Computed values

## C20H5F5 (space group P-1)
r²SCAN+rVV10 results
volume: 11.9 Å³/atom

## Al5GaTe6 (space group Cm)
r²SCAN+D3(BJ) results
remark: doubtful
electron effective mass: 0.53 m_e

## KYAs2O7 (space group C2)
r2SCAN results
nearest neighbours (As–O): 1.66 Å
nearest neighbours (Y–O): 2.21 Å
nearest neighbours (K–O): 2.55 Å

## Al2C (space group P-3m1), constrained to the Al2B lattice
HSE06 results
density of states within about 0.2 eV of the Fermi level: 0.314 states/eV per atom

## BaCaSn2Te2O12 (space group P312)
r2SCAN results
volume: 14.6 Å³/atom

## (SiO2)0.22(ZrO2)0.18(ZnO)0.06(TeO2)0.54 glass
r²SCAN+rVV10 results
remark: a learned potential made the glass
density: 4.721 g/cm³
Young's modulus: 50.874 GPa
mean coordination of the cations: 4.350
mean bond length: 1.926 Å
formation energy: -1.983 eV/atom

## Ge35Te34S31 glass (at.%)
r²SCAN+rVV10 results
remark: a learned potential made the glass
mean Born charge (Ge): 2.33 e
mean Born charge (S): -1.85 e
mean Born charge (Te): -0.71 e

## MgZn3S4 (space group P3m1)
HSE06 results
calculated least direct gap: 3.55 eV
experimental value: Zn0.75Mg0.25S (alloy, P63mc): band gap 3.95 eV (film, 300 K, optical transmission)

## GaAl7N8 (space group Cm)
r2SCAN results
field gradient Vzz (Ga): 1.02 ×10²¹ V/m²
field gradient's asymmetry (Ga): 0.04
quadrupole coupling size (Ga): 4.20 MHz
highest NQR line (Ga): 2.10 MHz

## fergusonite LuNbO4, biaxially strained by -1% in the (001) plane
PBEsol results
lowest optical phonon at the zone centre (negative if imaginary): 113.5 cm⁻¹

## InB5O8(OH)2 (space group C2), absolute temperature 600 K
r2SCAN results
cubic forces at classical thermal displacements percent of harmonic: 15
four phonon percent of heat carrying phonons scattering: 14
tunnelling percent of conductivity: 16

## Fe2RhI8 (space group Cm)
r²SCAN+U+rVV10 results
mean Bader charge (Fe): 1.06 e
mean Bader charge (Rh): 0.31 e
mean Bader charge (I): -0.30 e

## davemaoite (CaSiO3) (space group Pm-3m), point defect Ti_{Ca}, 1-in-8 replacement
PBEsol results
substitution energy: 4.47 eV

## solid hydrogen peroxide (HO)
HSE06+D3 results
calculated band gap: 7.28 eV

## CrB-type NbB
r2SCAN results
bulk modulus: 273 GPa

## Sr(N3)2 (space group Fddd)
r2SCAN results
density: 2.73 g/cm³
energy above competing phases: 53 meV/atom
cohesive energy: 4.59 eV/atom
experimental value: density 2.73 g/cm³